| crystal | space group | system | theory | remark | highest optical phonon frequency at Γ [cm⁻¹] | lab value |
|---|---|---|---|---|---|---|
| Ga₃In₂P₃As₂ | R3m | - | PET-OMAD-S (machine-learned potential) | without LO-TO splitting | 354 | - |
| Mg3Ir2PtIn3 | P-62m | - | DFT (PBEsol) | without LO-TO splitting | 318 | - |
| AgAu₃Hf₂ | P4mm | - | r2SCAN meta-GGA | without LO-TO splitting | 161 | - |
| Y2AlGaN4 | C2/m | - | DFT (PBEsol) | without LO-TO splitting | 604 | - |
| Na₂GeN₂ | I4/mmm | (100) in-plane biaxial strain of +1.5% | CHGNet 0.3.0 (machine-learned potential) | without LO-TO splitting | 822 | - |
| Ba2Zn3Ga | Pmm2 | - | r2SCAN meta-GGA | doubtful: it relaxed to a cell whose proportions differ from the given one's by over 8%; without LO-TO splitting | 179 | - |
| paramontroseite VO₂ | - | (001) in-plane biaxial strain of +2%, no out-of-plane cell relaxation | DFT (PBEsol) | without LO-TO splitting | 624 | unstrained VO2 (low-temperature phase, P21/c): highest zone-centre phonon = 710 cm⁻¹ (infrared-active, E perpendicular to a_m, infrared spectroscopy) |
| Hf2IrSi2 | P4/mbm | - | DFT (PBEsol) | without LO-TO splitting | 475 | - |
| AgPt₆Sb | Fm3̄m | in the Pt₆CuSb lattice | PET-OMat-S (machine-learned potential) | without LO-TO splitting | 208 | - |
| LaAcAg₂Se₄ | P2/m | - | DFT (PBEsol) | without LO-TO splitting | 167 | - |
| LuLiSn2 | P4/nmm | - | HSE06 hybrid DFT | without LO-TO splitting | 379 | - |
| Ga₂Cu₂STe₃ | C2 | [100]–[010] shear strain: +5.4% | r2SCAN meta-GGA | without LO-TO splitting | 313 | - |
| CdHg₃Se₂Te₂ | R3m | - | PET-MAD-S 1.6 (machine-learned potential) | without LO-TO splitting | 165 | - |
| AgSiF₆ | P1̄ | - | MACE-MPA-0 (machine-learned potential) | without LO-TO splitting | 747 | - |
| Be4Se3O | P-43m | on the lattice of Be4S3O | DFT (PBEsol) | without LO-TO splitting | 749 | - |
| perovskite KMgF3 | Pm-3m | - | DFT (PBE) | without LO-TO splitting | 420 | highest zone-centre phonon = 456.7 cm⁻¹ (single crystal, infrared reflectivity at room temperature) |
| Zn₄Hg₂S₃Se₃ | P3m1 | - | MACE-MPA-0+D3(BJ) (machine-learned potential) | without LO-TO splitting | 320 | - |
| SnCa₂GeS₄ | P2/m | - | SevenNet-l3i5 (machine-learned potential) | without LO-TO splitting | 243 | - |
| MnO(OH) | Pnma | - | r2SCAN+U | without LO-TO splitting | 2892 | MnO(OH) (gamma-MnO(OH), P21/c): highest zone-centre phonon = 2650 cm⁻¹ (powder, FTIR) |
| C15 Co₂La | - | - | optB88-vdW | without LO-TO splitting | 198 | - |
| LaCs₃I₆ | P4₂/m | - | r2SCAN+rVV10 | without LO-TO splitting | 145 | - |
| Zr₃CdN | Pmmm | - | DFT (PBEsol) | without LO-TO splitting | 583 | - |
| MoPd2 | Immm | - | DFT (PBEsol) | without LO-TO splitting | 218 | - |
| Bi₂Sb₄O₈S | P1̄ | - | HSE06 hybrid DFT | without LO-TO splitting | 748 | - |
| Be₃Ta | R3̄m | - | r2SCAN meta-GGA | without LO-TO splitting | 725 | - |
| Sr2Cu3O4Br2 | I4/mmm | - | r2SCAN meta-GGA | without LO-TO splitting | 581 | - |
| NaAlPH | P63mc | at 2.5 GPa | DFT (PBEsol) | without LO-TO splitting | 1649 | - |
| Sn₂YMg | P4/mmm | - | MACE-MPA-0 (machine-learned potential) | without LO-TO splitting | 200 | - |
| Fe₃V | Pm3̄m | uniaxial strain ∥ [111]: -0.5% | r2SCAN meta-GGA | doubtful; without LO-TO splitting | 322 | - |
| hexagonal MoP | - | uniaxial strain ∥ [11̄00]: +0.8% | HSE06 hybrid DFT | without LO-TO splitting | 422 | unstrained MoP (P-6m2): highest zone-centre phonon = 409 cm⁻¹ (single crystal, Raman at room temperature) |
| NiZr₂Ge | P2₁/m | - | MACE-MPA-0 (machine-learned potential) | without LO-TO splitting | 214 | - |
| NbW₂ | Cmmm | in the W₂Re lattice | PET-OMat-S (machine-learned potential) | without LO-TO splitting | 284 | - |